Simulation summary

When Y2AuMg (Fm-3m) is calculated with DFT-PBEsol, the volume is 24 Å³ per atom.
We ran SevenNet-l3i5 (machine-learned potential) on CdSn4Se5 (I4/m) and found that its volume is 27 Å³ per atom.
We ran DFT-PBEsol on Mg2GeO4 (Fd-3m) (-1.5% uniaxial strain along [001]) and found that its volume is 10 Å³ per atom. As measured, unstrained Mg2GeO4 (Fd-3m) has a volume of 10.01 Å³/atom (diffraction).
We ran GFN1-xTB (tight binding) on Nb (Fddd) (at 9 GPa) and found that its volume is 18 Å³ per atom. Experimentally, Nb (Im-3m) at ambient pressure has a volume of 18.56 Å³/atom (diffraction).
When In2Ga2Sb3As (Pm) is calculated with r²SCAN+D3(BJ), the volume is 30 Å³ per atom.
When TiPtNi₂Si₄ (Pm) (under uniaxial strain of -3% in the [001] direction) is calculated with PET-OMat-S (machine-learned potential), the volume is 14 Å³ per atom.
When Zr₂Ru₅SiB₂ (P4/mbm) is calculated with DFT-r2SCAN, the volume is 13 Å³ per atom.
When LiNbO3-type ZnTiO3 (R3c) is calculated with DFT-r2SCAN, the volume is 10 Å³ per atom.
We ran DFT-r2SCAN on BaO (baria) (P6₃/mmc) and found that its volume is 25 Å³ per atom.
When Ni₄Cu (I4/mmm) is calculated with EAM (force field), the volume is 11 Å³ per atom.
We ran DFT-r2SCAN on La₂Ti₃O₉ (P2₁) and found that its volume is 14 Å³ per atom.
When HfCrZn4 (F-43m) is calculated with DFT-r2SCAN, the volume is 15 Å³ per atom.
We ran EAM (force field) on Co₂PtNi₈ (C2/m) and found that its volume is 11 Å³ per atom.
We ran r²SCAN+D3(BJ) on CsAgSi₂ (P4₂/mmc) and found that its volume is 45 Å³ per atom.
We ran DFT-PBEsol on Zr8Co2IrPt (P422) (1 + 1 superlattice) and found that its volume is 19 Å³ per atom.
When Bi₂O₃ (bismuth sesquioxide) (I-43m) is calculated with DFT-r2SCAN, the volume is 17 Å³ per atom. As measured, Bi2O3 (P-421c) has a volume of 16.91 Å³/atom (diffraction).